DFT results

Within HSE06, K3Sc(PO4)2 (P-3) is found to have a calculated minimum direct band gap of 6.46 eV and a calculated electronic band gap Eg with SOC included of 6.38 eV.

Within HSE06, Rb3NbTe3Se (R3m) is found to have a calculated minimum direct band gap of 1.85 eV, a calculated electronic band gap Eg with SOC included of 1.73 eV and a calculated spin-orbit-corrected direct band-gap energy of 1.73 eV.

Within HSE06, sodium copper hafnium selenide (NaCuHfSe3) (Pnma) is found to have a calculated minimum direct band gap of 1.13 eV, a calculated electronic band gap Eg with SOC included of 1.11 eV and a calculated spin-orbit-corrected direct band-gap energy of 1.11 eV. When NaCuHfSe3 (P21/m) is measured, the band gap is 1.3 eV (powder, diffuse reflectance).

ZnAl2Se4 (I-4) was studied in HSE06, where its calculated minimum direct band gap equals 3.36 eV. As measured, it has a band gap of 3.52 eV (13 K, optical energy gap).